AM05 gives B3KS5 in P1 a volume of 21 Å³/atom.

PBEsol gives Ag3CuLiZn4 in Imm2 (+1.5% biaxial strain in the (010) plane) a volume of 15 Å³/atom.

HSE06 predicts that chalcopyrite CuInS2 in I-42d has a volume of 22 Å³/atom. Measurements on CuInS2 (I-42d) find a volume of 21.04 Å³/atom (diffraction).

vdW-DF3-opt1 gives BiIn2S2Sb in Cm (-1% uniaxial strain along [010]) a volume of 29 Å³/atom.

r²SCAN gives Y4GeAs2 in I-42d a volume of 24 Å³/atom.

r2SCANh gives CdO48W12Zn11 in C2 a volume of 11 Å³/atom.

HSE06 gives PdSc3Sn2 in P4/mmm a volume of 21 Å³/atom.

r2SCAN+rVV10 predicts that As2GaLiZn in I2_12_12_1 has a volume of 19 Å³/atom.

r²SCAN gives Pd2Ti in I4/mmm a volume of 15 Å³/atom.

SevenNet-0 (machine-learned potential) gives Ti2Sb in P63/mmc a volume of 18 Å³/atom.

r²SCAN gives CsCl-type CaCd a volume of 28 Å³/atom.

AM05 predicts that AuCdCsS2 in Cmme has a volume of 29 Å³/atom. In experiments on AuCdCsS2 (Cmme), the volume is 27.93 Å³/atom (diffraction).